DFT results

Ca15ZnO16 (P42/nmc); r2SCAN0; formation energy -2.69 eV per atom
Sc6AlP2Se3 (C2/m); r2SCAN; formation energy -1.53 eV per atom
thallium zinc phosphate (P2₁, #4); r2SCAN; formation energy -2.00 eV per atom
YAl2 (Fd-3m); rev-vdW-DF2; formation energy -0.56 eV per atom; vs measured: formation enthalpy = -151 kJ/mol (298 K)
Fr2ErAgBr6 (Fm-3m); r2SCAN+rVV10; formation energy -1.81 eV per atom
LaGeNbO₆ (P3̄1c, #163); PBEsol; formation energy -2.67 eV per atom
LuSc3O6 (R3); MACE-MPA-0 (machine-learned potential); formation energy -3.71 eV per atom
Li₂WO₃(TeO₃) (P2₁/c, #14); HSE06+D3; formation energy -1.89 eV per atom
LaAg₂Al₂ (I4/mmm, #139); r2SCAN; formation energy -0.38 eV per atom
ScRu2Ge (Fm-3m); r2SCAN; formation energy -0.56 eV per atom
Tm₅As₂O₁₀Cl (C2/m, #12); r2SCAN; formation energy -3.21 eV per atom
BaRhAsO₆ (P312, #149); r2SCAN; formation energy -1.62 eV per atom
Mn3CoP3 (Pnma); r2SCAN+rVV10; formation energy -0.52 eV per atom
InSb₄Te₇ (P3̄m1, #164); r2SCAN+rVV10; formation energy -0.17 eV per atom
C₁₀H₉I₃N₂ (P1̄, #2); r2SCAN+rVV10; formation energy -0.04 eV per atom
SbICl6 (P-421m); rev-vdW-DF2; formation energy -0.61 eV per atom
Ti2SiO6 (P42/mcm); r2SCAN; formation energy -3.04 eV per atom
WTaNbRu3 (P4mm); r2SCAN+rVV10; formation energy -0.13 eV per atom
ordered Ga₀.₆₂₅Al₀.₃₇₅Se₀.₆₂₅S₀.₃₇₅ (P3m1, #156); r2SCAN+D3(BJ); formation energy -0.79 eV per atom
ScNi₄Zn (F4̄3m, #216); SevenNet-l3i5 (machine-learned potential); formation energy -0.44 eV per atom
ScSiBi₄ (P1̄, #2); r2SCAN+rVV10; formation energy -0.20 eV per atom
Ca₃Al₂Se₆ (R3, #146); optPBE-vdW; formation energy -1.43 eV per atom
B₅Al₃PSb₇ (Pmm2, #25); PBEsol; formation energy 0.29 eV per atom
cadmium germanium nitride (Pna2₁, #33); r2SCAN; formation energy -0.11 eV per atom
PaFeSi₂ (Pnma, #62); r2SCAN; formation energy -0.55 eV per atom
beta-BaV₂(P₂O₇)₂; r2SCAN+U; formation energy -2.71 eV per atom
Ag2Au6Sb (C2/m); r2SCAN; formation energy 0.05 eV per atom
Hf2CN (P4/mmm); r2SCAN; formation energy -1.58 eV per atom
tantalum carbide (R3̄m, #166); r2SCAN; formation energy -0.53 eV per atom; vs measured: TaC (Fm-3m): formation enthalpy = -144.1 kJ/mol (compiled thermochemical value)
Mg6Se5S (C2/m); r2SCAN; formation energy -1.49 eV per atom
Sc₅Bi₄S (I4/mmm, #139); LDA (remark: doubtful: it includes the strain energy of another functional's geometry); formation energy -0.95 eV per atom
BaSrAs2 (P-6m2); SevenNet-0 (machine-learned potential); formation energy -1.11 eV per atom